First-principles data

ZnGaAlS2O2 (C2) | DFT-r2SCAN | frequency of the lowest Γ-point optical mode (negative values denote imaginary frequencies) 109.1 cm-1
Sr2La2CoFeO8 (Pm) | r²SCAN+U | calculated E_g (direct) 0.51 eV
VTaO4 (P2_1/c), (001) face, 5.0 Å thick film | DFT-r2SCAN | surface ionization potential (IP) 4.91 eV
Cd2Hg2ZnSe5 (Cm), -1.5% biaxial strain in the (001) plane | DFT-r2SCAN | a 13.97 Å | b-axis length 4.208 Å | lattice constant c 10.54 Å | density 6.577 g/cm³ | nearest-neighbor distance averaged over all atoms 2.570 Å | minimum first-shell coordination distance d_min of Cd 2.637 Å
Ag2CoCl4 (I-42m) | r²SCAN+U+rVV10 | T_C 1.7 K | mean-field critical temperature 2.6 K | θ_CW 2.6 K | bandwidth of the spin-wave dispersion 1.3 meV | spin wave stiffness D 1.8 meV Å² | A_ex 0.01 pJ/m
LiZr2N3 (Cmcm), (001) face | DFT-r2SCAN | surface formation energy 1.09 J/m^2
BaAl4O7 (C2/c), holes | HSE06 with spin–orbit coupling | max. power factor/τ (T = 300 K) 15 ×10¹⁰ W/(m K² s) | max. power factor/τ (T = 600 K) 21 ×10¹⁰ W/(m K² s) | max. power factor/τ (T = 900 K) 24 ×10¹⁰ W/(m K² s)
AcScTeO6 (P312) | DD-RSH-CAM | calculated largest energy gap near the Fermi level 6.636 eV | calculated energy separation between the highest filled and lowest empty states 6.636 eV
Au3Sn2Bi2 (C2/m) | r²SCAN+rVV10 | real dielectric function ε_1(633 nm) -13 | Im(ε) at 633 nm 26
AlHf4S8 (F-43m) | DFT-r2SCAN | shear modulus G 34.2 GPa | modulus of elasticity 89.0 GPa | Poisson's ratio (μ) 0.30 | density 6.10 g/cm³ | bulk modulus 73.7 GPa | Ranganathan–Ostoja-Starzewski anisotropy index 0.00
antimonselite (Sb2Se3), Sb_{i} | r²SCAN+rVV10 with HSE06 band edges (remark: further charges may be stable; The perfect crystal gains by a distortion that a defect or a carrier set off in another calculation, so it is probably unstable at 0 K, and these numbers are for the undistorted form) | (+/3+) defect level above the top of the valence band 0.04 eV | (+/3+) defect level below the bottom of the conduction band 0.85 eV | (0/+) defect level above the top of the valence band 0.76 eV | (0/+) defect level below the bottom of the conduction band 0.13 eV
Mg2ScTe4 (R-3m) | r²SCAN+rVV10 | calculated electronic band gap 0.00 eV
ordered RbI0.5Br0.375Cl0.125 (R-3m) | r²SCAN+rVV10 | chlorine 3p occupation number per atom 5.8 | DOS-weighted average of E − E_VBM over occupied Cl 3p states -1.38 eV
ReNCl4 (I4) | r²SCAN+rVV10 | rhenium 5d occupation number per atom 4.5 | DOS-weighted average of E − E_VBM over occupied Re 5d states -3.94 eV | nitrogen 2p occupation number per atom 3.5 | DOS-weighted average of E − E_VBM over occupied N 2p states -2.88 eV | chlorine 3p occupation number per atom 5.2 | DOS-weighted average of E − E_VBM over occupied Cl 3p states -1.71 eV
PdCrO4 (I4_1md) | DFT-r2SCAN | free-carrier plasma energy without interband screening 1.22 eV | smallest principal value of unscreened ħω_p 1.14 eV | lowest plasmon energy 9.92 eV | percentage of solar radiation absorbed by an opaque slab 66 % | visible transmittance T_vis at a film thickness of 10 nm 52 % | width of the hyperbolic region 0.00 eV
SrLaAu2Ge2 (Imm2) | DFT-r2SCAN | free-carrier plasma energy without interband screening 3.08 eV | smallest principal value of unscreened ħω_p 2.89 eV | lowest plasmon energy 12.42 eV | −ε_1/ε_2 at 633 nm 0.40 | percentage of solar radiation absorbed by an opaque slab 50 % | visible transmittance T_vis at a film thickness of 10 nm 42 %
FrAgS (Cmcm) | r²SCAN+rVV10 shifted to the HSE06 gap | index of refraction for a-polarized light (589 nm) 2.04 | refractive index at 589 nm for light polarized along b 2.24 | refractive index n_c at 589 nm 2.29
2H-WS2, +0.75% uniaxial deformation along [11-20] | rev-vdW-DF2 | frequency of the lowest Γ-point optical mode (negative values denote imaginary frequencies) 26.02 cm-1 | direction-averaged lattice contribution to the thermal conductivity at 300 K 122.7 W/m-K | κ_lat ⊥ c at 300 K 182.6 W/m-K | c-axis κ_lat at 300 K 3.116 W/m-K | average lattice thermal conductivity of the isotopically pure crystal at 300 K 170.4 W/m-K [experiment: unstrained WS2 (P63/mmc): thermal conductivity 53 W/(m K) (bilayer), thermal conductivity 124 W/(m K) (in the basal plane, 295 K), thermal conductivity 1.7 W/(m K) (along c, 295 K)]
LiSnS2 (R-3m) | DFT-r2SCAN | resistivity × MFP, worst axis 23.7 ×10⁻¹⁶ Ω m²
Y8CSe3S3 (R-3m) | DFT-r2SCAN | free-carrier plasma energy without interband screening 2.60 eV | smallest principal value of unscreened ħω_p 2.06 eV | lowest plasmon energy 13.15 eV | −ε_1/ε_2 at 633 nm 0.64 | percentage of solar radiation absorbed by an opaque slab 49 % | visible transmittance T_vis at a film thickness of 10 nm 60 %
Li4BeH6 (Cc) | DFT-r2SCAN | formation energy relative to the convex hull 20 meV atom⁻¹ | cohesive energy E_c 2.57 eV atom⁻¹ | density 0.72 g/cm³
Ti3VFe4 (P4/mmm) | DFT-r2SCAN | total magnetic moment per atom 0.28 μ_B/atom
MgCoNiSn (F-43m) | DFT-r2SCAN | mean Bader charge on magnesium atoms 1.60 e | mean Bader charge on cobalt atoms -0.57 e | mean Bader charge on nickel atoms -0.81 e | mean Bader charge on tin atoms -0.22 e
ordered Cs0.5K0.5C (Pnma) | DFT-r2SCAN | ΔE_f 0.14 eV atom⁻¹